formula, space group, functional, remark, formation energy [eV/atom], observed
calcium molybdate, No. 125, PBEsol, -, -2.59, "CaMoO4 (I41/a): formation enthalpy = -1546 kJ/mol (298 K, Kubaschewski's thermochemical tables)"
Ca1 Cd1 Li2 Sb2, No. 26, r2SCAN, -, -0.77, -
Ag1 Au1 Mg2, No. 225, LDA, -, -0.47, -
I3 K1 V1, No. 194, HSE06, not the ground state, -1.37, -
LaMg2InGa, I4mm, r2SCAN, -, -0.49, -
LiCd2GaTe4, I-42m, r2SCAN, -, -0.65, -
double perovskite Ba2InSbO6, -, PBEsol, -, -2.23, -
C10H17NO, P-1, r2SCAN+rVV10, -, -0.13, -